At the the RPA on formation and cohesion (on r2SCAN's orbitals) level, TiGeSb (P4/nmm, tetragonal) shows a RPA cohesive energy of 4.19 eV per atom.
At the DFT-r2SCAN level, ZrVB3 (Cmcm, orthorhombic) shows an unscreened plasma frequency of 3.29 eV, a root mean square (RMS) electron velocity on the Fermi surface of 4.51 ×10⁵ m/s, a ρ_0λ product of 22.4 ×10⁻¹⁶ Ω m², a minimum plasma energy ħω_p of 3.09 eV, a largest principal value of ω_p of 3.63 eV and a ρλ product along the best axis of 17.6 ×10⁻¹⁶ Ω m².
According to r2SCAN+U, InCr2F6 (C2, monoclinic) (at T = 300 K) has a median phonon mean free path for heat conduction of 2.5 nm, a κ-weighted median phonon speed of 1.5 km/s and a median relaxation time of heat-carrying phonons of 2.1 ps.
At the DFT-r2SCAN level, SrNiIn6 (P4/mmm, tetragonal) shows a lightness in the CIE L*a*b* color space of 84, a color coordinate a* of 0.00, a b* value of 0.00 and a CIELAB chroma C* of 0.00.
At the DFT-r2SCAN level, a film of chromium on amorphous silica (remark: a learned potential made the glass) shows a WF_eff of 4.05 eV, a vacuum WF of the gate electrode with the dielectric removed of 4.01 eV and an unrelaxed W_sep of 2.01 J/m^2.
According to DFT (LDA), IrGe (Pnma, orthorhombic) has an a of 5.515 Å, a length of lattice vector b of 3.543 Å and a c-axis length of 6.202 Å. Measurements on it find a = 5.6, b = 3.494, c = 6.287 Å (295 K, powder X-ray diffraction, on the paper's own axes).
According to r2SCAN with HSE06 band edges, an Al self-interstitial in beta-GaAlO3 (remark: further charges may be stable) has a ZPL position for hole capture by a center of charge +1 of 3.64 eV, a lattice relaxation energy for hole capture by the +1 charge state of 1.25 eV, an average phonon energy for hole capture in charge state +1 of 78 meV, a Huang–Rhys factor S (lower bound, hole capture, q = +1) of 16.0, a classical barrier ΔE_b for non-radiative hole capture in the +1 charge state of 1.15 eV and an emission peak energy for radiative hole capture in charge state +1 of 2.40 eV.
According to DFT-r2SCAN, CrAu5 (Cmmm, orthorhombic) has a d ln M/d ln V of 0.15 and a B of 143 GPa.
According to DFT-r2SCAN, the Cu7Ge (0 1 0) surface (P21/m, monoclinic) has an E_vac − E_F of 4.8 eV.
At the r2SCANh level, In4(P2S6)3 (P21/c, monoclinic) (r2SCAN+rVV10 optimized structure) shows a calculated bandgap of 2.6 eV.
According to DFT-r2SCAN, In12GeBi3 (P4/mmm, tetragonal) has a lightness in the CIE L*a*b* color space of 92, a color coordinate a* of 0.00, a b* value of -1 and a CIELAB chroma C* of 1.
According to r2SCAN+rVV10, Rb2LiUSe4 (P2/m, monoclinic) has a net magnetic moment μ of 0.0 μ_B/atom.